Bi2Ti3(PO4)6 (R3, no. 146) by r2SCAN meta-GGA -> shear elastic modulus 32.9 GPa, Young's modulus E 83.3 GPa, negative ratio of transverse to axial strain 0.27, mass density 4.08 g/cm³, bulk modulus of elasticity 59.2 GPa, A_U 0.44
Mg2TaVO6 (P21/m, no. 11) by r2SCAN+U -> Néel temperature 20 K, mean-field transition temperature T_MF 37 K, paramagnetic Curie–Weiss temperature -24 K, spin wave (SW) bandwidth W_SW 11 meV, maximum spin-wave velocity 5.2 km s⁻¹, minimum spin-wave velocity 0.77 km s⁻¹
orthorhombic cesium lead tribromide (Pnma, no. 62) by r2SCAN+rVV10 -> bulk modulus 19 GPa [expt.: bulk modulus 15 GPa (orange 3D perovskite, single crystal, high-pressure single-crystal XRD)]
Ca2Pd4InSn3 (P-4m2, no. 115) by r2SCAN meta-GGA -> ρλ product along the least favorable axis 22.7 ×10⁻¹⁶ Ω m²